Calculated properties

## Tl₂PbGeS₄ in #14, (302̄) facet, outermost layer TlPbGeS₃, subsurface TlS, from the bulk band edges
HSE06 results
VBM depth below vacuum: 5.8 eV

## Pd₂AgSe in #63
r2SCAN results
average Pd Bader charge: 0.02 e
average Ag Bader charge: 0.09 e
average Se Bader charge: -0.14 e

## K₂ScInI₆ in #146
r2SCAN+rVV10 results
energy above the ground-state hull: 47 meV/atom
energy of cohesion: 3.05 eV per atom
theoretical density: 3.87 g/cm^3
formation energy with SOC: -1.293 eV per atom

## Na₇Mg₈Au₇HfSn₃Sb₂O₂₈ in #1, ion: Mn2+
a hybrid's calculation of manganese's light (HSE06 ΔSCF on r2SCAN+U's structure, scaled to measurement) results
Mn²⁺ photoluminescence (PL) energy: 1.62 eV

## Y₃Au₂Zn₄ in #12
r2SCAN results
intraband plasma frequency: 4.58 eV
v_F,rms: 5.13 ×10⁵ m/s
bulk resistivity × electron mean free path: 13.2 ×10⁻¹⁶ Ω m²
minimum plasma frequency: 3.99 eV
plasma frequency along the direction where it is highest: 5.17 eV
ρλ product along the best axis: 10.2 ×10⁻¹⁶ Ω m²

## anti-CdCl2-type cesium oxide, Ca substitutional on Cs
r2SCAN+rVV10 with HSE06 band edges results
(+1/0) charge transition level above the VBM: 1.69 eV
(+1/0) charge transition level below the CBM: 0.57 eV

## BaTeF₆ in #2
HSE06 results
theoretical E_g (direct): 5.74 eV

## SrEuAl₃O₇ in #35
r2SCAN shifted to the HSE06 gap results
static refractive index n(0): 1.71
electronic contribution to the dielectric constant: 2.92
refractive index n (λ = 589 nm): 1.74
optical birefringence (λ → ∞): 0.052
birefringence Δn at 589 nm: 0.065
constringence: 22